a learned potential, quasi-harmonic to first order, on a structure that the potential relaxed and DFT didn't gives cuprous selenide [P43212] an αL (directional avg., 300 K, ML potential) of 23.2 ppm/°C, a Grüneisen γ (300 K, ML potential) of 2.28, a MLIP-predicted isochoric thermal pressure coefficient at 300 K of 5.49 MPa/K, a linear thermal expansion coefficient along the a axis at 300 K from a machine-learning potential of -7.7 ppm/°C, an αb (300 K, MLIP) of -7.7 ppm/°C and a MLIP-predicted c-axis CTE at 300 K of 84.8 ppm/°C. In the lab, Cu2Se (berzelianite, Fm-3m) shows a linear thermal expansion coefficient of 14 10⁻⁶/K (298 K).

r2SCAN+rVV10 gives K6 Mn1 Se4 [P63mc] a largest atomic magnetic moment of 4.29 μ_B, a μ0M of 0.00 T and an energetic preference for ferromagnetism over the lowest-lying alternative ordering of -2 meV per magnetic atom.

r2SCAN predicts that Mg5SnTe3 [R3m] has a calculated density of 3.64 g/cm^3, an energy above the convex hull of competing phases of 43 meV per atom and an atomisation energy per atom of 2.82 eV per atom.

PBE gives rock salt titanium mononitride a volume per atom of 10 Å3/atom. Measurements on it find a volume of 9.51 Å³/atom (diffraction).

PBEsol gives Al3 As1 Sb2 [P3m1] a wavenumber of the lowest-lying optical phonon at the Brillouin zone centre (negative if imaginary) of 44.47 cm-1, a Tr(κL)/3 at 300 K of 27.06 W m-1 K-1, a phonon thermal conductivity κph in the plane normal to c at 300 K of 29.52 W m-1 K-1, a lattice thermal conductivity κL along c at 300 K of 22.15 W m-1 K-1 and an isotopically pure lattice thermal conductivity κ_pure at 300 K, averaged over x, y and z of 27.46 W m-1 K-1.

VASP (PBEsol with hybrid band edges) gives GaP, doped with 10^17 cm⁻³ Be, grown at 850 °C with anion share 0.3 a log₁₀(p/cm⁻³) of 16.98, a decimal logarithm of the compensation charge density in cm⁻³ of 12.05, a base-10 logarithm of the equilibrium solubility in cm⁻³ of 20.02 and a supersaturation of the dopant of -1.01 eV.

PBEsol gives Heusler ZrNi2In an incompressibility of 157 GPa.

PET-MAD-S 1.6+D3(BJ) (machine-learned potential) gives a two-dimensional structure of S1 Se1 Zr1 [P3m1] (5-layer) an energy of cleavage of 0.3 J m-2.

HSE06 gives F4 Yb1 Zn1 [I41/a] a calculated direct gap Eg^dir of 0.54 eV.

r2SCAN predicts that Ag1 As1 Mo1 O6 [Pna21] has a calculated energy band gap of 2.1 eV.

self-consistent phonons (a learned potential corrected by PBEsol, on DFT's structure as the potential relaxed it when warm) gives Nb2RuH2 [I4/mmm] (temperature: 300) a SCPH static-limit frequency of the lowest superlattice phonon at 300 K with a potential corrected to the PBEsol level of 21 cm-1, a static frequency ω of the lowest-lying unit-cell-doubling phonon at T = 300 K by SCPH on a PBEsol-corrected potential of 58 cm-1, a static frequency of the lowest zone-center optical phonon at 300 K (SCPH, PBEsol-corrected potential) of 130 cm-1, an anharmonicity measure σ at 300 K (SCPH, PBEsol-corrected potential) of 0.47, a volume per atom at 300 K (SCPH, PBEsol-corrected ML potential) of 10.64 Å3/atom and a F_vib(300 K) from SCPH with a PBEsol-corrected MLIP of 47.8 meV per atom.

HSE06@PBE predicts that ordered Mg0.5Cd0.5S [R-3m] (-2.4% axial strain in the [11-20] direction) has a calculated lowest direct bandgap of 2.526 eV.

LDA gives Ge5 Mo3 Ti3 [Cm] a mean density of states in a window of roughly ±0.4 eV centred on EF of 0.781 states/eV per atom.

PBE predicts that ordered Ga0.5Al0.5P [P-4m2] has an orientationally averaged effective hole mass (harmonic average) of 0.270 mₑ.

PBE predicts that ordered AgAl0.5Ga0.5Te2 [I-4] has a polycrystalline longitudinal elastic wave velocity vl of 3.456 km/s, a S-wave velocity of the polycrystalline material of 1.768 km/s and a ΘD (elastic) of 186.9 K.

r2SCAN gives γ-lithium metaborate a calculated density of 2.90 g/cm^3, an energy above the convex hull of competing phases of -25 meV per atom and an atomisation energy per atom of 5.92 eV per atom. In the lab, LiBO2 (phase not stated) shows a density of 2.18 g/cm³ (298 K, monoclinic).